In4SeS3 [No. 31] was studied in r2SCAN+rVV10, where its area-normalized exfoliation energy equals 11.9 meV Å⁻², its energy per atom required to isolate a layer from the bulk equals 37 meV/atom, its interlayer binding energy for an energetically more favourable stacking equals 23.9 meV Å⁻², its IE (monolayer) equals 5.53 eV and its 1L electron affinity equals 3.78 eV.

Ti8Fe6IrPt [No. 139] was studied in PBEsol (remark: without LO-TO splitting), where its highest optical phonon frequency at Γ equals 369 cm^-1.

Within r²SCAN, Ca4Ga2Si5 [No. 10] is found to have a λ at the reflectance dip of 740 nm and a dip reflectance of 41 %.

Ba2SnPbO6 [Fm-3m] was studied in SevenNet-l3i5 (machine-learned potential) (remark: doubtful: the cell and its end members may not have kept one structure), where its mixing enthalpy with respect to Pm-3m BaSnO3 and Pm-3m BaPbO3 equals 7.865 meV/atom.

MgMn3Se4 [Pmn21] (at 300 K) was studied in r2SCAN+rVV10, where its median MFP of heat-carrying phonons equals 120 nm, its thermal-conductivity-weighted median phonon group velocity equals 1.8 km s⁻¹ and its median τph (heat carriers) equals 60 ps.

Within r²SCAN, Ca2Pd3AgSb4 [No. 115] is found to have a calcium 3d density of states at the Fermi energy per eV per calcium atom of 0.17, a palladium 4d density of states at the Fermi energy per eV per palladium atom of 0.23, a silver 4d density of states at the Fermi energy per eV per silver atom of 0.075, an antimony 5s density of states at the Fermi energy per eV per antimony atom of 0.037 and an antimony 5p density of states at the Fermi energy per eV per antimony atom of 0.39.

Within r²SCAN, CoCuSb2 [P-3m1] is found to have a closest Co–Cu contact distance of 2.57 Å and a closest Co–Sb contact distance of 2.57 Å.

Within LDA, Ru substituting for Al in delafossite AgAlO2 [R-3m] (1 in 7) is found to have a cell spin magnetic moment of 1 Bohr magnetons and a maximum local spin moment of 0.771 Bohr magnetons.

Within r²SCAN, Pt4GaAl3 [R3] is found to have a Fermi-level density of states g(EF) in the presence of SOC of 0.17 per eV per atom.

TlAuSe [No. 51] was studied in r2SCAN+rVV10, where its Tl 6s electron count per atom (filled states) equals 1.9, its thallium 6s band centre (filled states only, valence band top at zero) equals -4.84 eV, its Tl 6p electron count per atom (filled states) equals 1.1, its Au 5d electron count per atom (filled states) equals 9.5, its gold 5d band centre (filled states only, valence band top at zero) equals -3.87 eV and its Se 4p electron count per atom (filled states) equals 4.5.

Electrons in the conduction band of CaLaON [No. 123] was studied in r2SCAN+SOC (remark: The undoped crystal's own electrons and holes change the coefficient by 10 μV/K or more up to 10¹⁹ per cm³ at 600 K and up to 10¹⁹ at 900 K, and the second set's often at heavier doping and lower temperature too. Those values hang on the gap, and on giving electrons and holes the same relaxation time. r2SCAN usually makes a gap too narrow. HSE06 gives these bands a gap of 0.90 eV), where its maximum power factor divided by relaxation time at 300 K with a Seebeck coefficient magnitude of at least 100 μV/K equals 3.7 ×10¹⁰ W/(m K² s), its maximum power factor divided by relaxation time at 600 K with a Seebeck coefficient magnitude of at least 100 μV/K equals 18 ×10¹⁰ W/(m K² s) and its maximum power factor divided by relaxation time at 900 K with a Seebeck coefficient magnitude of at least 100 μV/K equals 45 ×10¹⁰ W/(m K² s).

Within r2SCAN+rVV10, Cs2Er2NpS6 [No. 12] is found to have a volume of 30.5 Å³/atom.

Within DD-r2SCANH, Li2ScTlS2Se2 [P1] is found to have a calculated smallest direct gap of 3.350 eV.

Ca3Mn2O7 [No. 36] was studied in r2SCAN+U, where its maximum sphere-projected spin moment equals 2.52 Bohr magnetons, its average spin splitting in the highest 1 eV of occupied states equals 0.015 eV, its average spin splitting within 1 eV above the conduction band minimum equals 0.005 eV and its energy difference E_non-AM − EAM between the most stable non-altermagnetic and altermagnetic orders equals -0.1 meV per magnetic atom.

CsAuPaTe3 [No. 63] was studied in r2SCAN+rVV10, where its Pa spin moment magnitude (with SOC) equals 0.98 Bohr magnetons.

Within r2SCAN, quasi-harmonic to first order, La2MnPd9 [No. 123] is found to have a direction-averaged linear expansion coefficient αL(300 K) computed with the r2SCAN functional of 14.97 10⁻⁶/K, an average linear thermal expansion coefficient from 300 to 1000 K calculated with r2SCAN of 15.3 10⁻⁶/K, a Grüneisen γ (300 K, r²SCAN) of 2.40 and a constant-volume thermal pressure coefficient at 300 K from the r2SCAN functional of 5.62 MPa/K.

Within r²SCAN, CaCu2AlSi [No. 44] is found to have an electric field gradient Vzz at Ca of 1.48 ×10²¹ V/m², a η of the EFG at Ca of 0.24, an abs(CQ) for Ca of 1.46 MHz, a highest-frequency Ca NQR line of 0.311 MHz, an electric field gradient Vzz at Al of -0.78 ×10²¹ V/m² and a η of the EFG at Al of 0.44.

Within r²SCAN, Ti6Fe5Ir [No. 71] is found to have a mean atoms-in-molecules (AIM) basin volume for Ti of 9.7 Å^3, a mean atoms-in-molecules (AIM) basin volume for Fe of 16.1 Å^3 and a mean atoms-in-molecules (AIM) basin volume for Ir of 22.8 Å^3.

SrZnO2 [No. 62] was studied in HSE06, where its calculated bandgap energy equals 3.85 eV. In the lab, SrZnO2 (Pnma) shows a band gap of 3.95 eV (nanostructure, optical absorption edge).

W2Ru5Ir [I4/mmm] was studied in r²SCAN, where its intraband plasma frequency equals 6.67 eV, its root-mean-square Fermi velocity equals 6.02 ×10⁵ m/s, its interconnect figure of merit ρλ equals 7.07 ×10⁻¹⁶ Ω m², its plasma frequency along the direction where it is lowest equals 6.66 eV, its maximum plasma frequency equals 6.68 eV and its figure of merit ρλ along the optimal transport axis equals 7.07 ×10⁻¹⁶ Ω m².

ZrTiPd2 [P21/m] was studied in r²SCAN, where its mean atoms-in-molecules (AIM) basin volume for Zr equals 14.2 Å^3, its mean atoms-in-molecules (AIM) basin volume for Ti equals 11.4 Å^3 and its mean atoms-in-molecules (AIM) basin volume for Pd equals 21.2 Å^3.

Within SevenNet-0 (machine-learned potential), Ba3Sr3SnPb2Ge3 [C2] is found to have a volume of 36.3 Å³/atom.

The (010) surface of In2PAs [Cm] (4.2 Å film) was studied in r2SCAN+D3(BJ)-ATM (remark: doubtful: it includes the strain energy of another functional's geometry), where its surface energy per unit area equals 0.61 J m⁻².

Ba13Ca2 [No. 2] was studied in r²SCAN, where its barium 5d density of states at the Fermi energy per eV per barium atom equals 0.83 and its calcium 3d density of states at the Fermi energy per eV per calcium atom equals 0.43.